{"formula": "C8H12F6N3P", "sg": "#2", "xc": "HSE06 hybrid DFT", "theoretical direct gap Eg^dir [eV]": 6.12, "theoretical SOC-corrected band gap [eV]": 6.10}
{"formula": "Fr2AgCmF6", "sg": "#225", "xc": "HSE06 hybrid DFT", "theoretical direct gap Eg^dir [eV]": 4.90, "theoretical SOC-corrected band gap [eV]": 3.97}
{"formula": "CaAg2Te2", "sg": "#164", "xc": "HSE06 hybrid DFT", "theoretical direct gap Eg^dir [eV]": 1.79, "theoretical SOC-corrected band gap [eV]": 1.52}
{"formula": "CdCrPuO6", "sg": "#163", "xc": "HSE06 hybrid DFT", "theoretical direct gap Eg^dir [eV]": 1.63}
{"formula": "perovskite BaZrS3", "sg": "#62", "case": "on the r2SCAN+rVV10 structure", "xc": "PBEsol-1/2", "theoretical direct gap Eg^dir [eV]": 2.25, "experiment": "band gap 1.81 eV (distorted perovskite, ceramic, 300 K, photoluminescence)"}
{"formula": "Ag8GeS6", "sg": "Pna21", "xc": "DFT (PBEsol)", "remark": "it relaxed far from the starting structure", "theoretical direct gap Eg^dir [eV]": 0.54, "experiment": "band gap 1.39 eV (single crystal, photocurrent quantum yield spectra)"}
{"formula": "NiCo3O8", "sg": "C2/m", "xc": "HSE06 hybrid DFT", "theoretical direct gap Eg^dir [eV]": 2.56}
{"formula": "KMnFe2Br8", "sg": "P1", "xc": "HSE06 hybrid DFT", "theoretical direct gap Eg^dir [eV]": 1.48}
{"formula": "Cs3TlV2Cl9", "sg": "#12", "xc": "HSE06 hybrid DFT", "theoretical direct gap Eg^dir [eV]": 0.75, "theoretical SOC-corrected band gap [eV]": 0.75}
{"formula": "Na5LiMn2(CO3)2(PO4)2", "sg": "#6", "xc": "HSE06 hybrid DFT", "theoretical direct gap Eg^dir [eV]": 5.09}
{"formula": "Ba3H2As4O14", "sg": "#15", "xc": "HSE06 hybrid DFT", "theoretical direct gap Eg^dir [eV]": 5.65, "theoretical SOC-corrected band gap [eV]": 5.65}
{"formula": "AlSbO4", "sg": "#109", "xc": "HSE06 hybrid DFT", "theoretical direct gap Eg^dir [eV]": 3.46, "theoretical SOC-corrected band gap [eV]": 3.46, "theoretical lowest direct energy gap with spin–orbit effects [eV]": 3.46}
{"formula": "ZrSe2", "sg": "#187", "xc": "HSE06 hybrid DFT", "theoretical direct gap Eg^dir [eV]": 1.69, "theoretical SOC-corrected band gap [eV]": 0.42, "theoretical lowest direct energy gap with spin–orbit effects [eV]": 1.65, "experiment": "ZrSe2 (P-3m1): smallest direct gap 1.61 eV, optical gap 1.2 eV (nominal composition, actually Se-deficient, optical measurements)"}
{"formula": "Rb3KMn2Cl8", "sg": "#164", "xc": "HSE06 hybrid DFT", "theoretical direct gap Eg^dir [eV]": 5.23}
{"formula": "Sn3Ge4Si", "sg": "C2", "xc": "HSE06 hybrid DFT", "theoretical direct gap Eg^dir [eV]": 0.56}
{"formula": "BaSiO3", "sg": "#194", "xc": "HSE06 hybrid DFT", "theoretical direct gap Eg^dir [eV]": 6.98, "theoretical SOC-corrected band gap [eV]": 6.73}